Simulation summary

Task: estimate the DFT (r2SCAN) result for Sn3AuNi4La2 (P-4m2, #115).
Answer: volume 20.0 Å³ per atom

Q: What does MACE-MPA-0 (machine-learned potential) give for In2BiSbO8 (Immm)?
A: The volume is 13.4 Å³ per atom.

Task: estimate the DFT (r2SCAN) result for Cs2VI3F (Immm).
Answer: volume 37.2 Å³ per atom

Q: What does DFT (r2SCAN) give for Mg16Ge10Si6AsN31 (P1, #1)?
A: The volume is 11.6 Å³ per atom.

Task: estimate the DFT (LDA) result for TaNa3Se4 (I-42m, #121).
Answer: volume 30.2 Å³ per atom

Q: What does DFT (r2SCAN) give for In3Zn4MgCa2 (P-4m2, #115)?
A: The volume is 22.4 Å³ per atom.

Task: estimate the r2SCAN+rVV10 result for ordered NaIn0.5Al0.5Te2 (I-4, #82).
Answer: volume 35.0 Å³ per atom

Q: What does r2SCAN+rVV10 give for SnTbNaCl6 (P-31c, #163)?
A: The volume is 27.6 Å³ per atom.

Q: What does DFT (r2SCAN) give for AgIn2AsTe2 (I-4m2)?
A: The volume is 32.1 Å³ per atom.

Task: estimate the DFT (r2SCAN) result for Be3ZnTe4 (I-42m, #121).
Answer: volume 24.0 Å³ per atom

Task: estimate the DFT (r2SCAN) result for ordered YCu2Sn0.5Ge1.5 (P-4m2, #115).
Answer: volume 17.6 Å³ per atom

Q: What does DFT (r2SCAN) give for InPdBa3 (C2/m, #12)?
A: The volume is 41.2 Å³ per atom.

Q: What does r2SCAN+U give for CeLiFr2I6 (Fm-3m, #225)?
A: The volume is 45.8 Å³ per atom.

Q: What does DFT-PBEsol give for PtCo2Fe5 (I-4m2, #119) (remark: doubtful: the cells may differ in a second way, such as a distortion that only some of them made, so their differences needn't come from the stated change)?
A: The volume is 11.6 Å³ per atom.

Q: What does DFT-PBEsol give for Co3Cr (I4/mmm, #139) (remark: doubtful)?
A: The volume is 10.2 Å³ per atom.

Q: What does DFT (r2SCAN) give for Pr2OSe2 (P21/c)?
A: The volume is 24.1 Å³ per atom.
In the lab, it shows a volume of 23.31 Å³/atom (diffraction).

Task: estimate the r2SCAN+U result for NpPbNa2I8 (P2/m, #10).
Answer: volume 43.2 Å³ per atom

Task: estimate the r2SCAN+rVV10 result for SnAl2O5 (C2/c, #15).
Answer: volume 11.0 Å³ per atom

Q: What does HSEsol give for Zn3AuIr2 (P4/mmm, #123)?
A: The volume is 13.9 Å³ per atom.

Q: What does r2SCANh give for ordered CdTe0.75Se0.25 (Pmm2, #25)?
A: The volume is 33.4 Å³ per atom.

Q: What does DFT (r2SCAN) give for wurtzite InSb (P6_3mc, #186)?
A: The volume is 35.2 Å³ per atom.
When InSb (F-43m) is measured, the volume is 33.98 Å³/atom (diffraction).

Q: What does DFT (r2SCAN) give for InRu4Zr3 (R-3m, #166)?
A: The volume is 17.0 Å³ per atom.

Task: estimate the DFT (r2SCAN) result for La2O3 (Pnma).
Answer: volume 15.8 Å³ per atom
In the lab, La2O3 (Ia-3) shows a volume of 18.62 Å³/atom (diffraction).

Q: What does DFT (r2SCAN) give for AlWO4 (C2/m)?
A: The volume is 9.9 Å³ per atom.
When AlWO4 (C2/m) is measured, the volume is 9.78 Å³/atom (diffraction).

Task: estimate the DFT (r2SCAN) result for Ga3ZnZr2 (Fmmm, #69).
Answer: volume 17.2 Å³ per atom

Q: What does r2SCAN+rVV10 give for BiInNb4 (I4mm, #107)?
A: The volume is 21.5 Å³ per atom.

Task: estimate the DFT (r2SCAN) result for PbNi6Y12 (Im-3, #204).
Answer: volume 24.4 Å³ per atom

Q: What does MACE-MPA-0 (machine-learned potential) give for Pd2ZrLuSb2 (P-3m1, #164)?
A: The volume is 20.7 Å³ per atom.

Task: estimate the PET-MAD-S 1.6 (machine-learned potential) result for AlAgAu2 (P4/mmm, #123).
Answer: volume 16.7 Å³ per atom

Task: estimate the MACE-MPA-0 (machine-learned potential) result for Cd5S2Te3 (I-4m2).
Answer: volume 32.2 Å³ per atom

Q: What does DFT (r2SCAN) give for CeAgO5As (C2/c, #15)?
A: The volume is 15.9 Å³ per atom.

Q: What does DFT (r2SCAN) give for ScLaBaO4 (I4mm, #107)?
A: The volume is 15.3 Å³ per atom.